{"formula": "ScTa2Zn6", "sg": "P6/mmm", "xc": "DFT-PBEsol", "remark": "doubtful: differences from other cells or methods may come from unequal k-meshes, smearings or other settings", "phonon resistivity ρ_ph perpendicular to c at T = 300 K [uOhm cm]": 68.09, "phonon-limited resistivity along the c axis at 300 K [uOhm cm]": 44.25, "λ_ep": 0.630, "electronic MFP λ_e (T = 300 K) [nm]": 3.063}
{"formula": "SrRuCuSi2", "sg": "I-4m2", "xc": "DFT-r2SCAN", "phonon resistivity ρ_ph perpendicular to c at T = 300 K [uOhm cm]": 36.30, "phonon-limited resistivity along the c axis at 300 K [uOhm cm]": 74.21, "λ_ep": 0.682, "electronic MFP λ_e (T = 300 K) [nm]": 3.183}
{"formula": "Be", "sg": "P63/mmc", "expt.": "resistivity 3.13 μΩ cm (α, hcp, in the basal plane, 298 K), resistivity 4.19 μΩ cm (along c, 293 K, critical evaluation of published data), electron–phonon coupling constant 0.24 (empirical value)", "xc": "DFT-r2SCAN", "phonon resistivity ρ_ph perpendicular to c at T = 300 K [uOhm cm]": 3.059, "phonon-limited resistivity along the c axis at 300 K [uOhm cm]": 4.008, "λ_ep": 0.177, "electronic MFP λ_e (T = 300 K) [nm]": 63.11}
{"formula": "TiRu4Al3", "sg": "P4/mmm", "xc": "DFT-r2SCAN", "phonon resistivity ρ_ph perpendicular to c at T = 300 K [uOhm cm]": 12.59, "phonon-limited resistivity along the c axis at 300 K [uOhm cm]": 12.93, "λ_ep": 0.343, "electronic MFP λ_e (T = 300 K) [nm]": 7.708}